BaPt₂Sb₂ (P4/nmm, no. 129) / r2SCAN / Drude plasma frequency: 4.20 eV / square root of the mean-square Fermi velocity: 5.50 ×10⁵ m/s / product of resistivity and mean free path: 16.9 ×10⁻¹⁶ Ω m² / ħω_p,min: 2.31 eV / ħω_p (max): 4.88 eV / ρλ product along the best axis: 12.6 ×10⁻¹⁶ Ω m²
CGe₂Si₄Sn (Pm, no. 6), +1% biaxial strain parallel to (001) / r2SCAN / lowest zone-center optical phonon frequency (negative if imaginary): 63.23 cm⁻¹
MgCoS2 (R3m) / r2SCAN+rVV10 / volume: 20.3 Å^3/atom
EuZn2P2 (P-3m1) / r2SCAN / magnetic moment per atom: 1.40 μB/atom; vs expt.: saturation moment per atom = 1.4 μB (trigonal anti-La2O3 (CaAl2Si2) type, single crystal, in a saturating field, magnetisation versus field)